First-principles data

## Fe$_3$PtN (Pm-3m)
r2SCAN+rVV10 results
ρ: 11.09 g/cc
decomposition energy (negative if stable): -25 meV atom⁻¹
cohesive energy per atom: 5.38 eV per atom
total DOS at the Fermi energy: 0.65 per eV per atom

## FePdSn$_3$Pb (C2)
DFT (PBEsol) results
average distance from Pb to its 15 nearest neighbors: 3.258 Å
average distance from Sn to its 15 nearest neighbors: 3.252 Å

## GaSb–GaAs mixed crystal with 45% GaAs and Zn impurities at a density of 10^19.89 cm⁻³ (growth conditions: 700 °C, anion share 0.55)
r2SCAN results
log₁₀ of the free-hole density n$_h$ in cm⁻³: 19.89
log₁₀ of the charge carried by compensating defects in e per cm³: 13.33
log10 dopant solubility [cm^-3]: 20.68
dopant chemical potential relative to saturation: -0.463 eV

## hexagonal LaCl$_3$ (P6$_3$/m), +3.6% isotropic strain within the (0001) plane
revPBE+D3(BJ) results
elastic strain energy: 8.180 meV atom⁻¹
mean biaxial stress (tension positive): 1.326 GPa

## Zr$_2$NbB$_6$ (R-3m)
DFT (PBEsol) results
ρ: 6.454 g/cc
⟨d$_{NN}$⟩: 2.029 Å
lattice parameter along the a axis: 5.427 Å
c: 10.30 Å
average distance from Zr to its 12 nearest neighbors: 2.494 Å
average distance from Nb to its 12 nearest neighbors: 2.491 Å

## ScAlN2 (P-4m2)
DFT (PBEsol) results
remark: without LO-TO splitting
highest optical phonon frequency at Γ: 653 cm⁻¹

## Rb2PtI6 (Fm-3m)
r2SCAN+rVV10 results
ρ: 5.33 g/cc
decomposition energy (negative if stable): -55 meV atom⁻¹
cohesive energy per atom: 2.71 eV per atom

## SnScSbS$_4$ (F222)
DFT (PBE) results
calculated electronic band gap: 0.15 eV

## TiS2 (P-3m1), sheet, 3 layers
DFT-LDA results
cleavage energy E$_{cl}$: 0.39 J/m^2

## NaYS$_2$ (R-3m), with the lattice vectors of NaInS$_2$
DFT-LDA results
lowest optical-branch frequency at the BZ center (negative for an imaginary mode): 153.6 cm⁻¹

## GeC, 2D form, 2L, θ = 0°, C-over-hollow registry
rev-vdW-DF2 results
adhesion energy between the two layers: 0.303 J/m^2

## BiAl(BO3)2 (C2, #5)
HSE06 hybrid DFT results
calculated electronic band gap: 5.54 eV

## BaCdO2 (Pnma)
r2SCAN+rVV10 results
ρ: 7.02 g/cc
decomposition energy (negative if stable): -21 meV atom⁻¹
cohesive energy per atom: 4.43 eV per atom

## NaBaLuF$_6$ (P1)
r2SCAN meta-GGA results
mean atomic volume: 17.9 Å³/atom

## half-Heusler YNiSb, +3.6% biaxial strain parallel to (001), zero out-of-plane strain
HSEsol results
calculated electronic band gap: 0.28 eV

## B$_2$AsSb (R3m)
mBJ results
calculated electronic band gap: 1.11 eV

## MgPtSn (R-3m)
r2SCAN meta-GGA results
mean atomic volume: 21.1 Å³/atom

## Rb2KZn2F7 (I4/mmm, #139)
r2SCAN+rVV10 results
static dielectric constant κ: 6.7

## AlB2-type HfB$_2$ (P6/mmm)
DFT (PBEsol) results
mean atomic volume: 9.7 Å³/atom
lab value: volume = 9.90 Å³/atom (diffraction)

## TiSiO$_4$ (Cmmm), +0.5% isotropic strain within the (010) plane
PET-MAD-S 1.6 (machine-learned potential) results
lowest optical-branch frequency at the BZ center (negative for an imaginary mode): 80.98 cm⁻¹

## Mg2FeCoSi2 (Pmc21)
r2SCAN meta-GGA results
ρ: 4.27 g/cc
decomposition energy (negative if stable): 82 meV atom⁻¹
cohesive energy per atom: 3.90 eV per atom
total DOS at the Fermi energy: 0.37 per eV per atom

## Na$_3$LiBrCl$_3$ (R3m)
PET-OMat-S (machine-learned potential) results
ΔE$_f$: -1.83 eV per atom

## Cs$_2$TeF$_6$ (P6$_3$mc)
r2SCAN+rVV10 results
net magnetization: 0.00 μB/atom

## TiNiAl (P-62m)
r2SCAN meta-GGA results
ρ: 5.33 g/cc
decomposition energy (negative if stable): -4 meV atom⁻¹
cohesive energy per atom: 4.89 eV per atom
total DOS at the Fermi energy: 0.53 per eV per atom

## Tm$_2$MgS$_4$ thiospinel
DFT (PBE) results
remark: 4f moments left out
net magnetization: 0.00 μB/atom

## Pd$_2$In$_3$ (P-3m1)
r2SCAN, for the best-conducting or the mean polarisation results
lowest plasmon energy (best-conducting or mean polarization): 12.09 eV

## B9O13Cl (C2)
r2SCAN+rVV10 results
K$_0$: 42 GPa

## NaY(CO$_3$)$_2$ (R-3c)
HSE06 hybrid DFT results
calculated direct band gap: 6.87 eV

## CrSb$_3$ (Im-3)
r2SCAN+rVV10 results
largest local moment: 2.97 Bohr magnetons
net magnetization: 0.33 T
magnitude of the spin polarization at the Fermi level: 93 %
energy gain of the FM state over the most stable alternative spin configuration: 6 meV per magnetic atom

## Rb$_2$PdTe$_2$ (Immm)
HSE06 hybrid DFT results
calculated electronic band gap: 1.10 eV

## Tl$_3$VO$_4$ (Imm2)
r2SCAN+rVV10 results
ρ: 8.01 g/cc
decomposition energy (negative if stable): -32 meV atom⁻¹
cohesive energy per atom: 4.61 eV per atom

## PdPtTe$_4$ (P-3m1)
r2SCAN meta-GGA results
mean atomic volume: 25.4 Å³/atom